{"formula": "MnFe₃N₄", "sg": "P4̄3m", "xc": "DFT-r2SCAN", "computed electronic band gap [eV]": 0.0}
{"formula": "beta-Ga2O3", "sg": "C2/m", "case": "S on O's site next to Zr on Ga's site", "xc": "DFT-HSE06", "metastable (4+/3+) defect level above the top of the valence band [eV]": 0.46, "metastable (4+/3+) defect level below the bottom of the conduction band [eV]": 3.72, "metastable (3+/2+) defect level above the top of the valence band [eV]": 1.80, "metastable (3+/2+) defect level below the bottom of the conduction band [eV]": 2.39, "metastable (2+/1+) defect level above the top of the valence band [eV]": 0.79, "metastable (2+/1+) defect level below the bottom of the conduction band [eV]": 3.40}
{"formula": "La2Co2O5", "sg": "Pnma", "xc": "r2SCAN+U", "mean on-site force constant Φii of La [N/m]": 171, "mean on-site force constant Φii of Co [N/m]": 195, "mean on-site force constant Φii of O [N/m]": 140}
{"formula": "Ta₂Te₂Se", "sg": "C2/m", "xc": "r2SCAN+rVV10", "λ_dip (reflectance) [nm]": 720, "minimum reflectance of the dip [%]": 32}
{"formula": "Tl₂CrS₃", "sg": "C2/c", "xc": "r2SCAN+rVV10", "atomic volume [Å^3/atom]": 25}
{"formula": "BaFe₄O₇", "sg": "P6₃/m", "case": "under uniaxial strain of +2.25% in the [11̄00] direction, other dimensions fixed", "xc": "PBEsol+DMFT", "remark": "not the ground state", "computed electronic band gap [eV]": 3.9}
{"formula": "SrPdSe", "sg": "I41md", "xc": "MS2", "formation energy from the elements [eV/atom]": -1.2}
{"formula": "Bi3In2Se7I", "sg": "Pnma", "xc": "DFT-HSE06", "computed direct band gap [eV]": 1.84}
{"formula": "La₃Al₂TiO₉", "sg": "C2/m", "xc": "r2SCAN+U", "formation energy from the elements [eV/atom]": -3.6}
{"formula": "CoAl₆", "sg": "Cmcm", "xc": "r2SCAN+rVV10", "atomic volume [Å^3/atom]": 15}
{"formula": "In2Te5", "sg": "I4/m", "case": "-1.5% biaxial strain in the (001) plane", "xc": "PET-OMAD-S (machine-learned potential)", "lowest Γ-point phonon frequency excluding acoustic modes (imaginary reported as negative) [1/cm]": 39.26}
{"formula": "Hf₂Zn", "sg": "I4/mmm", "xc": "DFT-r2SCAN", "formation energy from the elements [eV/atom]": -0.2}
{"formula": "Tl₄Ni₇(PO₄)₆", "sg": "Cm", "xc": "r2SCAN+U", "magnetization M [μ_B/atom]": 0.0}
{"formula": "LaMgCuP₂", "sg": "P3m1", "xc": "DFT-r2SCAN", "Raman shift of the strongest line [1/cm]": 127, "area percentage of the strongest Raman peak": 37, "Raman efficiency dS/dΩ of the most intense line [×10⁻⁹ per cm per sr]": 7500, "total Raman scattering efficiency S [×10⁻⁹ per cm per sr]": 20000, "average high-frequency dielectric constant ε∞": 12.03}
{"formula": "Ca₆AuIn₂", "sg": "P4₂/mnm", "xc": "DFT-r2SCAN", "Ca 3d partial density of states at the Fermi level per eV per Ca atom": 0.28, "Au 5d partial density of states at the Fermi level per eV per Au atom": 0.020, "In 5s partial density of states at the Fermi level per eV per In atom": 0.015, "In 5p partial density of states at the Fermi level per eV per In atom": 0.24}
{"formula": "HgAs₂", "sg": "Pna2₁", "xc": "DFT-PBEsol", "average electron effective mass [m0]": 0.09}
{"formula": "Zr", "sg": "Ibam", "xc": "DFT-r2SCAN", "dNN(Zr–Zr) [Å]": 2.98}
{"formula": "HgF", "sg": "I4/mmm", "xc": "r2SCAN+rVV10", "lattice parameter a [Å]": 3.592, "lattice parameter c [Å]": 11.017, "lab value": "a = 3.66, c = 10.9 Å (diffraction)"}
{"formula": "Ba2Ir2In3Sn", "sg": "Cm", "xc": "DFT-r2SCAN", "average Bader charge of Ba [e]": 1.23, "average Bader charge of Ir [e]": -1.44, "average Bader charge of In [e]": 0.12, "average Bader charge of Sn [e]": 0.06}
{"formula": "Hf₂Zr₂C₃O", "sg": "R3̄m", "case": "P = 15 GPa", "xc": "vdW-DF-cx", "electronic density of states near the Fermi level (within about 0.2 eV) [states/eV per atom]": 0.281}
{"formula": "P63/mmc CrSb(10-10) on I41/a SrZnF4(101)", "xc": "r2SCAN+rVV10", "remark": "this method failed a lab check: work of separation", "interfacial work of separation [J/m2]": 1.02}
{"formula": "Ag₃ZnAl₂", "sg": "Pmmn", "xc": "DFT-r2SCAN", "imaginary part of the interband dielectric function at 3 eV": 14, "imaginary part of the interband dielectric function at 5 eV": 3.3}
{"formula": "MgPdZn4", "sg": "F-43m", "xc": "DFT-r2SCAN", "volume-specific absorption cross-section σ_abs/V of a small sphere in H₂O (400–700 nm) [μm²/μm³]": 9.6, "volume-specific absorption cross-section σ_abs/V of a small sphere in H₂O (700–1350 nm) [μm²/μm³]": 3.3}
{"formula": "UNiGa", "sg": "P6̄2m", "case": "(101̄0) slab, top layer Ga, then Ni", "xc": "DFT-r2SCAN", "workfunction [eV]": 4.2}
{"formula": "cubic perovskite MgTlF₃", "case": "neutral Tl-site vacancy, supercell of 40 atoms", "xc": "DFT-r2SCAN", "average displacement of first-nearest-neighbor atoms away from the defect site [Å]": 0.056, "maximum host-atom displacement [Å]": 0.056}
{"formula": "K₂CuP", "sg": "Cmcm", "xc": "r2SCAN+rVV10 shifted to the HSE06 gap", "a-axis refractive index at 589 nm": 2.44, "real part of the refractive index for E ∥ b at 589 nm": 2.84, "refractive index n in the crystallographic c direction at λ = 589 nm": 3.24}
{"formula": "Cu₃AsTe₄", "sg": "I4̄2m", "xc": "Boltzmann equation in r2SCAN+rVV10", "remark": "without scattering by electrons; metallic, and in good metals electrons carry most of the heat; the lattice part leaves out scattering by electrons, so may be too high", "lattice thermal conductivity anisotropy κ_max/κ_min at 300 K (dispersion-corrected r2SCAN)": 1.27, "vdW-corrected r2SCAN phonon thermal conductivity κph in the direction of poorest heat conduction at 300 K [W/m·K]": 5.51, "average κL at 300 K (BTE, r2SCAN) [W/m·K]": 6.50, "lab value": "Cu3AsTe4 (phase not stated): thermal conductivity = 5.9 W/(m K) (300 K)"}
{"formula": "YbCu₄Cd", "sg": "F4̄3m", "xc": "DFT-r2SCAN", "elastic tensor component C11 [GPa]": 151, "elastic tensor component C12 [GPa]": 82.6, "elastic tensor component C44 [GPa]": 45.5}
{"formula": "ZnMnIn₄Se₈", "sg": "P4̄", "xc": "r2SCAN+rVV10", "atomic volume [Å^3/atom]": 27}
{"formula": "CaZrV2O8", "sg": "I-4m2", "case": "electrons", "xc": "HSE06+SOC", "maximum S²σ/τ at 300 K [×10¹⁰ W/(m K² s)]": 4.0, "maximum S²σ/τ at 600 K [×10¹⁰ W/(m K² s)]": 11, "maximum S²σ/τ at 900 K [×10¹⁰ W/(m K² s)]": 19}
{"formula": "PtAu₂Zn₇", "sg": "P3m1", "xc": "DFT-r2SCAN", "elastic tensor component C11 [GPa]": 142, "elastic tensor component C12 [GPa]": 115, "elastic tensor component C13 [GPa]": 80.3, "elastic tensor component C33 [GPa]": 142, "elastic tensor component C44 [GPa]": 9.5, "elastic tensor component C14 [GPa]": -6.8}
{"formula": "Sr₂Pd₃AgGe₄", "sg": "P4̄m2", "xc": "DFT-r2SCAN", "average Bader charge of Sr [e]": 1.41, "average Bader charge of Pd [e]": -0.73, "average Bader charge of Ag [e]": -0.31, "average Bader charge of Ge [e]": -0.08}